{"compound": "monoclinic Pd1 Se2", "space_group": "C2/c", "system": "compare: elements", "method": "DFT-LDA", "DFT-LDA atomic volume [Å³/atom]": 18.70, "LDA formation energy [eV atom⁻¹]": -0.355, "observed": "Pd1 Se2 (Pbca): volume = 21.20 Å³/atom (diffraction)"}